Calculated properties

r2SCAN meta-GGA run on TlH3F4 (R-3c) finished: formation energy = -1.77 eV per atom
r2SCAN meta-GGA run on Ca5Pt2Au2 (No. 64) finished: absorption of a small sphere in water (400 to 700 nm) = 32 μm²/μm³, absorption of a small sphere in water (700 to 1350 nm) = 7.2 μm²/μm³
MACE-MPA-0 (machine-learned potential) run on Ti2ZnN (P63/mmc) finished: volume = 13.4 Å³ per atom
r2SCAN meta-GGA run on SrPdSn2 (No. 63) finished: resistivity times mean free path along worst axis = 28.0 ×10⁻¹⁶ Ω m²
r2SCAN with HSE06 band edges run on Si2ON2 (Cmc21), Cl on O's site, in the growth that favours it most (remark: further charges may be stable) finished: formation energy with Fermi level at valence band top (charge 0) = 3.86 eV, formation energy with Fermi level at valence band top (charge -1) = 7.04 eV
MACE-MPA-0 (machine-learned potential) run on YZn5 (No. 191) finished: volume = 17.0 Å³ per atom [measured: volume = 17.00 Å³/atom (diffraction)]
r2SCAN+U run on delafossite AgFeO2 (R-3m) finished: net magnetic moment = 0.00 μB per atom
HSE06 hybrid DFT run on Mg5NiO6 (No. 12) finished: sizes of the largest moments within atomic spheres (Ni) = 1.71 μB